DFT results

| crystal | symmetry | system | measured | method | remark | result |
|---|---|---|---|---|---|---|
| Sr2Zn2As3 | C2/m, #12 | - | - | r2SCAN | - | mean Bader charge (Sr) 1.43 e; mean Bader charge (Zn) 0.48 e; mean Bader charge (As) -1.27 e |
| Sc3RuC4 on ZnO(0001) | - | - | - | r2SCAN | - | interface energy -4.42 J/m² |
| CuScTe2 | C2/m, #12 | - | - | r2SCAN with spin–orbit coupling | - | valence split off energy 0.70 eV; valence spin splitting 0.00 meV; valence spin splitting coefficient α 0.00 eV Å; conduction spin splitting 0.00 meV; conduction spin splitting coefficient α 0.00 eV Å |
| Sr2MnTiO5 | Ima2, #46 | - | - | r2SCAN+U shifted to the HSE06 gap | - | refractive index at long wavelengths 2.10; electronic permittivity 4.41; refractive index at 589 nm 2.21; birefringence at long wavelengths 0.124; birefringence at 589 nm 0.193; onset of direct absorption at 1 per μm 2.90 eV |
| barium ditelluride | I4/mcm, #140 | - | - | HSE06 with spin–orbit coupling | - | undoped conductivity over relaxation time (600 K) 0.00030 ×10¹⁸ per Ω m s; undoped conductivity over relaxation time (900 K) 0.017 ×10¹⁸ per Ω m s |
| LaRhPdSn | P-3m1, #164 | - | - | r2SCAN | - | width of hyperbolic range 0.00 eV; mean interband ε2 from 800 to 2500 nm 21 |
| rhombohedral chromium tribromide | - | - | saturation moment per atom 0.75 μB (BiI3 type, saturation magnetization, easy axis c) | MS2 | - | magnetic moment 0.8 μB/atom |
| Ca2Pd2Ag3 | C2/m | - | - | r2SCAN | - | permittivity at 633 nm (ε1) -4.7; permittivity at 633 nm (ε2) 9.6 |
| KCr5Te6Se2 | C2/m, #12 | - | - | HSE06 | - | calculated band gap 0.0 eV |
| C12H14O2 | P-1, #2 | - | - | r2SCAN+rVV10 | - | mean Bader charge (C) 0.13 e; mean Bader charge (H) 0.06 e; mean Bader charge (O) -1.18 e |
| RhPd4In5 | P4/mmm, #123 | - | - | r2SCAN | - | plasma frequency 6.49 eV; rms Fermi velocity 8.96 ×10⁵ m/s; resistivity times mean free path 11.0 ×10⁻¹⁶ Ω m²; lowest plasma frequency 6.13 eV; highest plasma frequency 6.66 eV; resistivity times mean free path along best axis 10.2 ×10⁻¹⁶ Ω m² |
| TaNb3Se2 | P4mm, #99 | (001)-plane biaxial strain: -1.5% | - | vdW-DF-cx | - | volume 18 Å³/atom |
| C2H7N4NaO2 | Pnma, #62 | - | - | r2SCAN and r2SCAN+rVV10 | has imaginary modes | electronic permittivity 2.43; refractive index 1.56; birefringence 0.148; reflectance below the gap 0.047; electronic polarisability 10.6 Å³ per formula unit; highest polar longitudinal frequency 3593 cm-1 |
| ScInAl2N4 | C2/m, #12 | 4 GPa | - | HSE06 | - | calculated smallest direct gap 3.294 eV |
| potassium copper phosphate | Cmce, #64 | - | - | r2SCAN | - | elastic constant (C11) 112 GPa; elastic constant (C12) 40.6 GPa; elastic constant (C13) 36.9 GPa; elastic constant (C22) 51.8 GPa; elastic constant (C23) 21.1 GPa; elastic constant (C33) 85.3 GPa |
| Ti6Co5Cu | Immm, #71 | gallium dopant on a cobalt site (GaCo) (site 2 of 3), 1 in every 10 substituted | - | r2SCAN | - | density of states within about 0.4 eV of the Fermi level 0.746 states/eV per atom; spin polarisation near the Fermi level 43.64 %; net spin moment of the cell 7.273 μB; largest spin moment on one atom 1.525 μB |
| C14H28N12O10 | P-1, #2 | - | - | HSE06 | - | calculated band gap 5.7 eV |
| K2SrCeTe4 | P2/m, #10 | - | - | r2SCAN+rVV10 | - | energy above hull 43 meV/atom; cohesive energy 3.82 eV/atom; density 4.49 g/cm³; formation energy with spin-orbit coupling -1.556 eV/atom |
| Ti3Bi | I4/mmm, #139 | (100) facet | - | PBEsol | - | surface energy 1.4 J/m2 |
| CrTi4Te8 | C2/m | - | - | r2SCAN+rVV10 | - | mean Bader charge (Cr) 0.94 e; mean Bader charge (Ti) 1.45 e; mean Bader charge (Te) -0.84 e |
| CoAlW2O8 | P-1, #2 | - | - | r2SCAN+U | - | shear modulus 80.9 GPa; Young's modulus 213 GPa; Poisson ratio 0.32; density 7.68 g/cm³; hydrostatic bulk modulus 190 GPa; universal anisotropy index 0.28 |
| LaCuMg2S4 | Cmcm, #63 | positive charge carriers (holes) | - | r2SCAN with spin–orbit coupling | - | highest power factor over relaxation time (300 K) 6.8 ×10¹⁰ W/(m K² s); highest power factor over relaxation time (600 K) 17 ×10¹⁰ W/(m K² s); highest power factor over relaxation time (900 K) 27 ×10¹⁰ W/(m K² s) |
| rock-salt CdS | Fm-3m | +3% uniaxial strain along [001] | CdS (F-43m): highest zone-centre phonon 246 cm⁻¹ (film, 4.1 nm, 100 K, in situ resonant Raman) | vdW-DF-C09 | without LO-TO splitting | highest zone-center phonon 169 cm-1 |
| YSc3O6 | Ia-3, #206 | manganese dopant on a scandium site (MnSc) | - | HSE06 | - | zero phonon line (electron capture at charge 0) 2.88 eV; relaxation energy (electron capture at charge 0) 1.62 eV; mean phonon energy (electron capture at charge 0) 69 meV; lower bound on the Huang Rhys factor (electron capture at charge 0) 23.5; classical barrier to nonradiative capture (electron capture at charge 0) 0.25 eV; emission peak if radiative (electron capture at charge 0) 1.26 eV |